Calculated properties

WC gives tetragonal In₄Ag [I4/mmm] a V/N of 23.6 A^3/atom.

DFT (r2SCAN) gives orthorhombic AuRh₂Y₆ [Immm] a V/N of 25.3 A^3/atom.

DFT (r2SCAN) predicts that orthorhombic Bi2Se3 [Pnma] has a V/N of 29.7 A^3/atom. As measured, it has a volume of 28.11 Å³/atom (diffraction).

DFT (r2SCAN) predicts that monoclinic RhCoTa [C2/m] (-1.5% isotropic strain within the (001) plane) has a V/N of 13.5 A^3/atom.

DFT (LDA) gives LuTlSe2 [R-3m] a V/N of 25.7 A^3/atom.

r²SCAN+D3(BJ) gives trigonal Cd₂TeCl₂ [P3̄m1] a V/N of 26.1 A^3/atom.

DFT-PBEsol gives orthorhombic AlLaCaSi₂ [Pnma] a V/N of 21.9 A^3/atom.

DFT (r2SCAN) predicts that monoclinic HfIn₂Br₂I₄ [C2/m] has a V/N of 38.5 A^3/atom.

DFT (r2SCAN) gives Pb2Hf2ZrO8 [C2/m] a V/N of 15.8 A^3/atom.

DFT-PBEsol predicts that Si4GeSn3 [R3m] (+1% biaxial strain in the (0001) plane) has a V/N of 25.7 A^3/atom.

DFT (r2SCAN) predicts that Ga2Te3 [Imm2] has a V/N of 32.2 A^3/atom.

DFT (LDA) gives rhombohedral rhodium metal [R3̄m] a V/N of 13.3 A^3/atom. In experiments on Rh (Fm-3m), the volume is 13.75 Å³/atom (diffraction).

r²SCAN+rVV10 gives tetragonal EuBaH₂I₂ [P4mm] a V/N of 26.2 A^3/atom.

r²SCAN+D4 predicts that 1T-silicon ditelluride [P3̄m1] has a V/N of 28.1 A^3/atom.

MS1 predicts that Si3P4 [Fd-3m] has a V/N of 16.9 A^3/atom.

DFT (r2SCAN) gives monoclinic Ga₂PtLa₂ [C2/m] a V/N of 25.1 A^3/atom.

WC predicts that rhombohedral Al₃YO₆ [R3] (+2.25% uniaxial strain parallel to [0001]) has a V/N of 9.8 A^3/atom.

DFT (LDA) predicts that cubic TaPbO₃ [Pm3̄m] has a V/N of 13.0 A^3/atom.

DFT (LDA) predicts that CaAg2SiS4 [I222] has a V/N of 19.8 A^3/atom.

DFT (r2SCAN) predicts that monoclinic ordered Mg₀.₂₅Cd₀.₇₅Te₀.₂₅S₀.₅Se₀.₂₅ [Pm] has a V/N of 27.9 A^3/atom.

DFT (LDA) predicts that orthorhombic ordered W₀.₅Mo₀.₅Ru [Pmmm] has a V/N of 14.1 A^3/atom.

DFT (LDA) predicts that BaO [F-43m] has a V/N of 24.3 A^3/atom.

DFT (r2SCAN) predicts that K2AuSb [Cmcm] has a V/N of 34.0 A^3/atom.

r²SCAN+rVV10 predicts that ZrNi4In [F-43m] has a V/N of 13.4 A^3/atom.

DFT-PBEsol gives orthorhombic RhSb [Pnma] a V/N of 18.2 A^3/atom. In the lab, RhSb (Pnma) shows a volume of 18.26 Å³/atom (diffraction).

MACE-MPA-0 (machine-learned potential) predicts that triclinic ordered Ba₂SiN₂BrI₀.₅Cl₀.₅ [P1] has a V/N of 28.8 A^3/atom.

DFT (r2SCAN) gives orthorhombic Al₈Pd₃La₃ [Immm] a V/N of 20.3 A^3/atom.

DFT (r2SCAN) gives K2LiIrH6 [P-3m1] a V/N of 14.0 A^3/atom.

DFT (r2SCAN) gives monoclinic PtNi [P2] a V/N of 13.3 A^3/atom.

rVV10 gives orthorhombic BiNa₂Cs [Pmmn] a V/N of 40.9 A^3/atom.

r²SCAN+SOC gives tetragonal AuPt₅ [P4/mmm] a V/N of 15.6 A^3/atom.

EAM (force field) gives tetragonal Ag₃Ti [I4/mmm] a V/N of 17.3 A^3/atom.